Simulation summary

| formula | space group | system | method | remark | result | measured |
|---|---|---|---|---|---|---|
| Ta6O13(TeO3)2 | P63/m, No. 176 | point defect Sb_Te, in the growth regime where the defect forms most readily | r²SCAN+rVV10 with HSE06 band edges | - | formation energy with Fermi level in mid gap 0.97 eV | - |
| rutile titanium dioxide | - | interstitial Br (Br_i) diffusion, singly positive | CCSD(T) embedded in RPA+ | this method missed its lab check | migration barrier (in all three dimensions) 0.93 eV | - |
| SrAl2GeO6 | C2/c | Ni on Al's site | r²SCAN with HSE06 band edges | - | zero phonon line (hole capture at charge -1) 3.02 eV; relaxation energy (hole capture at charge -1) 1.15 eV; mean phonon energy (hole capture at charge -1) 68 meV; lower bound on the Huang Rhys factor (hole capture at charge -1) 16.7; classical barrier to nonradiative capture (hole capture at charge -1) 0.77 eV; emission peak if radiative (hole capture at charge -1) 1.88 eV | - |
| Np-Ni-In compound Np2Ni2In | P4/mbm, No. 127 | - | DFT (r2SCAN) | - | electrons per atom (filled shells, In 5s) 1.0; band centre from the Fermi level (filled shells, In 5s) -5.81 eV; electrons per atom (filled shells, In 5p) 1.9; band centre from the Fermi level (filled shells, In 5p) -2.30 eV | - |
| EuNi2Si2N | I4/mmm, No. 139 | - | DFT (r2SCAN) | - | interband ε2 (0.5 eV) 40; interband ε2 (0.75 eV) 31; interband ε2 (1 eV) 28; interband ε2 (1.25 eV) 23; interband ε2 (1.5 eV) 16; interband ε2 (2 eV) 6.7 | - |
| LaZnSbS | R-3m, No. 166 | temperature: 300 K | r²SCAN+rVV10 | - | median free path (heat carriers) 27 nm; median speed (heat carriers) 1.9 km/s; median lifetime (heat carriers) 14 ps | - |
| C38H20N4O2 | P-1 | - | r²SCAN+rVV10 | - | volume 9.7 Å³/atom | - |
| TlSe-type thallium indium ditelluride | - | p-type carriers | HSE06+SOC | - | Seebeck coefficient at 600 K (doping 1e+18 per cm³) 486 μV/K; Seebeck coefficient at 600 K (doping 1e+19 per cm³) 291 μV/K; Seebeck coefficient at 600 K (doping 1e+20 per cm³) 119 μV/K; Seebeck coefficient at 600 K (doping 1e+21 per cm³) 51 μV/K | - |
| Ca2W3O8 | Cm | - | r²SCAN+U | - | electronic permittivity 5.55; ionic permittivity 7.64; refractive index 2.36; birefringence 0.673; reflectance below the gap 0.163; electronic polarisability 23.6 Å³ per formula unit | - |
| a-SnO (atomic ratio Sn:O = 33.3:66.7) | - | point defect Si_Sn, mean over sites, Fermi level at the valence band's top, against Si and grey Sn | DFT (r2SCAN) | the same calculation in HSE06 failed its lab check; a learned potential made the glass; only 2 of 6 sites gave a value | formation energy (charge -2) 1.49 eV | - |
| Ca6AsP2Cl3 | C2/m, No. 12 | - | hybrid DFT (HSE06) | - | computed band gap 2.16 eV | - |
| Ba-Cu-Zn compound Ba3Cu2Zn | P4/mmm, No. 123 | - | DFT (r2SCAN) | - | shear modulus 12.8 GPa; Young's modulus 32.7 GPa; Poisson ratio 0.28; density 5.32 g/cm³; hydrostatic bulk modulus 24.8 GPa; universal anisotropy index 0.03 | - |
| alpha-quartz germanium dioxide | - | - | DFT (r2SCAN) | - | static dielectric constant 5.9 | GeO2 (P42/mnm): static permittivity 14.5 (single crystal, in the basal plane, infrared reflectance) |
| Mn-Fe-Co compound Mn2Fe3Co | P3m1, No. 156 | point defect Ru_Co, on 1 of 6 sublattice sites | TM | - | density of states within about 0.4 eV of the Fermi level 0.909 states/eV per atom; spin polarisation near the Fermi level 57.32 %; net spin moment of the cell 64.93 μB; largest spin moment on one atom 2.432 μB | - |
| wurtz-stannite Cu2FeSiS4 | - | temperature: 300 K | DFT (r2SCAN) | - | lattice thermal conductivity (a) 5.8 W/(m K); lattice thermal conductivity (b) 5.7 W/(m K); lattice thermal conductivity (c) 6.5 W/(m K) | - |
| SrNb2O3(PO4)2 | R-3m, No. 166 | p-type carriers | r²SCAN+SOC | - | Seebeck coefficient at 900 K (doping 1e+18 per cm³) 824 μV/K; Seebeck coefficient at 900 K (doping 1e+19 per cm³) 625 μV/K; Seebeck coefficient at 900 K (doping 1e+20 per cm³) 427 μV/K; Seebeck coefficient at 900 K (doping 1e+21 per cm³) 228 μV/K | - |